Calculated properties

Mg3HfZn4 (I4/mmm) was studied in DFT-r2SCAN, where its ΔE_hull equals 60 meV atom⁻¹, its cohesive energy per atom equals 2.29 eV per atom, its density of states at the Fermi level equals 0.34 per eV per atom, its γ_bare equals 6.32 mJ/(mol K²), its crystal density equals 6.15 g/cm3 and its spin-orbit-corrected formation energy per atom equals -0.118 eV per atom.
Within DFT-r2SCAN, Zr4C2Bi (#166) is found to have a ΔE_hull of 95 meV atom⁻¹, a cohesive energy per atom of 6.46 eV per atom, a density of states at the Fermi level of 0.43 per eV per atom, a γ_bare of 7.14 mJ/(mol K²), a crystal density of 7.75 g/cm3 and a spin-orbit-corrected formation energy per atom of -0.698 eV per atom.
YAuAl (#189) was studied in DFT-r2SCAN, where its ΔE_hull equals 12 meV atom⁻¹, its cohesive energy per atom equals 4.58 eV per atom, its density of states at the Fermi level equals 0.52 per eV per atom, its γ_bare equals 3.63 mJ/(mol K²), its crystal density equals 8.32 g/cm3 and its spin-orbit-corrected formation energy per atom equals -0.911 eV per atom.
Within r2SCAN+rVV10, SrCuBi (P-6m2) is found to have a ΔE_hull of 81 meV atom⁻¹, a cohesive energy per atom of 3.47 eV per atom, a density of states at the Fermi level of 0.21 per eV per atom, a γ_bare of 1.50 mJ/(mol K²), a crystal density of 7.23 g/cm3 and a spin-orbit-corrected formation energy per atom of -0.576 eV per atom.
Within DFT-r2SCAN, SrAuZn (#62) is found to have a ΔE_hull of 11 meV atom⁻¹, a cohesive energy per atom of 2.84 eV per atom, a density of states at the Fermi level of 0.55 per eV per atom, a γ_bare of 3.87 mJ/(mol K²), a crystal density of 8.18 g/cm3 and a spin-orbit-corrected formation energy per atom of -0.618 eV per atom.
Within DFT-r2SCAN, Sc2Cr2Ge2C (#139) is found to have a ΔE_hull of 0.0 meV atom⁻¹, a cohesive energy per atom of 4.90 eV per atom, a density of states at the Fermi level of 0.57 per eV per atom, a γ_bare of 9.45 mJ/(mol K²) and a crystal density of 5.32 g/cm3.
Within DFT-r2SCAN, Hf7B4C4 (#71) is found to have a ΔE_hull of 45 meV atom⁻¹, a cohesive energy per atom of 7.65 eV per atom, a density of states at the Fermi level of 0.15 per eV per atom, a γ_bare of 5.2 mJ/(mol K²), a crystal density of 12.19 g/cm3 and a spin-orbit-corrected formation energy per atom of -0.996 eV per atom.
Within r2SCAN+U+rVV10, TlCoFe2Cl8 (#2) is found to have a ΔE_hull of 91 meV atom⁻¹, a density of states at the Fermi level of 0.64 per eV per atom, a γ_bare of 18.1 mJ/(mol K²), a crystal density of 3.56 g/cm3 and a spin-orbit-corrected formation energy per atom of -1.021 eV per atom.
RuO2 (#14) was studied in DFT-r2SCAN, where its ΔE_hull equals 42 meV atom⁻¹, its cohesive energy per atom equals 5.14 eV per atom, its density of states at the Fermi level equals 0.24 per eV per atom, its γ_bare equals 1.68 mJ/(mol K²) and its crystal density equals 7.24 g/cm3. Measurements on RuO2 (P42/mnm) find a cohesive energy of 5.02 eV per atom (heats of formation) and a Sommerfeld coefficient of 5.13 mJ/(mol K²) (from 1.1 to 10 K, from the heat capacity, on a single crystal). Measurements on RuO2 (tetragonal, P42/mnm) find a density of 7200 kg/m³.
Within DFT-r2SCAN, Sc2Ga3Al (#194) is found to have a ΔE_hull of 47 meV atom⁻¹, a cohesive energy per atom of 3.92 eV per atom, a density of states at the Fermi level of 0.49 per eV per atom, a γ_bare of 6.90 mJ/(mol K²) and a crystal density of 5.21 g/cm3.
Within DFT-r2SCAN, NbPtZn (#71) is found to have a ΔE_hull of 10 meV atom⁻¹, a cohesive energy per atom of 5.11 eV per atom, a density of states at the Fermi level of 0.34 per eV per atom, a γ_bare of 2.43 mJ/(mol K²), a crystal density of 12.8 g/cm3 and a spin-orbit-corrected formation energy per atom of -0.569 eV per atom.
Sc2ZrNbN4 (P2/m) was studied in DFT-r2SCAN, where its ΔE_hull equals 85 meV atom⁻¹, its cohesive energy per atom equals 6.82 eV per atom, its density of states at the Fermi level equals 0.33 per eV per atom, its γ_bare equals 6.24 mJ/(mol K²) and its crystal density equals 6.07 g/cm3.
Ta2Cr3Ge (#166) was studied in DFT-r2SCAN, where its ΔE_hull equals 64 meV atom⁻¹, its cohesive energy per atom equals 5.17 eV per atom, its density of states at the Fermi level equals 0.30 per eV per atom, its γ_bare equals 4.20 mJ/(mol K²), its crystal density equals 11.75 g/cm3 and its spin-orbit-corrected formation energy per atom equals -0.134 eV per atom.
Within DFT-r2SCAN, ScPdCu (I4mm) is found to have a ΔE_hull of 62 meV atom⁻¹, a cohesive energy per atom of 4.57 eV per atom, a density of states at the Fermi level of 0.59 per eV per atom, a γ_bare of 4.14 mJ/(mol K²) and a crystal density of 7.51 g/cm3.
Within DFT-r2SCAN, Nb2Fe3Co (#166) is found to have a ΔE_hull of 59 meV atom⁻¹, a cohesive energy per atom of 5.30 eV per atom, a density of states at the Fermi level of 0.84 per eV per atom, a γ_bare of 11.88 mJ/(mol K²) and a crystal density of 8.38 g/cm3.
Within DFT-r2SCAN, Y3RuPt2InSn2 (#38) is found to have a ΔE_hull of 0.0 meV atom⁻¹, a cohesive energy per atom of 5.31 eV per atom, a density of states at the Fermi level of 0.70 per eV per atom, a γ_bare of 14.94 mJ/(mol K²), a crystal density of 9.56 g/cm3 and a spin-orbit-corrected formation energy per atom of -0.975 eV per atom.